Computed values

Q: What does PET-OMat-S (machine-learned potential) give for KLaO2 (space group R3m)?
A: The stiffness matrix element C11 is 148.5 GPa, the stiffness matrix element C12 is 48.73 GPa, the stiffness matrix element C13 is 14.38 GPa, the stiffness matrix element C33 is 97.51 GPa and the stiffness matrix element C44 is -6.10 GPa.

Task: estimate the r²SCAN result for aluminogermanate sodalite Li₄Al₃Ge₃O₁₂I.
Answer: elastic stiffness constant C11 83.6 GPa, elastic stiffness constant C12 44.0 GPa and elastic stiffness constant C44 40.2 GPa

Task: estimate the r2SCAN+rVV10 result for sulvanite-type copper niobium selenide (110).
Answer: surface energy γ 0.77 J m-2

Q: What does r²SCAN give for the (111) surface of CrCoB (space group Pnma)?
A: The work function φ is 4.69 eV.

Q: What does r2SCAN+rVV10 give for chalcopyrite cadmium germanium diphosphide?
A: The r2SCAN-BTE κ_l ∥ a at room temperature is 14.13 W/m·K, the phonon thermal conductivity along b at room temperature from r²SCAN Boltzmann transport calculations is 14.13 W/m·K, the lattice contribution to the c-axis thermal conductivity at room temperature from Boltzmann transport theory at the r2SCAN level is 13.70 W/m·K, the phonon MFP at 50% of cumulative κ_L at room temperature from the Boltzmann transport equation with r2SCAN is 316.2 nm, the isotopically pure average lattice thermal conductivity at room temperature (r2SCAN, BTE) is 14.51 W/m·K and the four-phonon scattering rate of heat-carrying phonons normalized to their total rate at room temperature (Boltzmann equation, r2SCAN functional) is 13.0 %.
Experimentally, it has a thermal conductivity of 11 W/(m K) (300 K) and a thermal conductivity of 11 W/(m K) (chalcopyrite, 300 K).

Q: What does the study of doping limits (r2SCAN, against HSE06's band edges) give for ZrCuSiAs-type LaZnAsO (space group P4/nmm)?
A: The p-type pinning energy relative to the VBM is -0.82 eV and the E_C − E_F at the n-type doping limit is 0.22 eV.

Task: estimate the r²SCAN result for Ta₄V₉ (space group R3̄m).
Answer: B_0 196 GPa

Task: estimate the r²SCAN result for Cs2HgZnF6 (space group Fm-3m).
Answer: formation enthalpy -2.50 eV/atom

Q: What does r²SCAN give for TaNiPd (space group Cmcm) (remark: metallic, and in good metals electrons carry most of the heat)?
A: The Pugh's ratio B/G is 3.33, the longitudinal sound velocity is 4.82 km/s, the transverse sound velocity is 2.23 km/s, the Debye velocity is 2.52 km/s, the Θ_D is 310 K and the κ_min is 0.88 W/m·K.

Task: estimate the r2SCAN+U result for Mn₉TiO₂₀ (space group C2/m).
Answer: calculated energy gap 2.18 eV

Task: estimate the r²SCAN result for delta-Pd₂Al₃ (+2.25% shear, axes [0001] and [112̄0]).
Answer: density of states within about 0.2 eV of the Fermi energy 0.213 states/eV per atom, energy relative to the unstrained structure 1.752 meV atom⁻¹ and τ_shear 1.580 GPa

Task: estimate the r²SCAN result for MgHf₂N₃ (space group Pnma).
Answer: minimum hafnium–nitrogen bond distance d_min 2.21 angstrom and minimum magnesium–nitrogen bond distance d_min 2.22 angstrom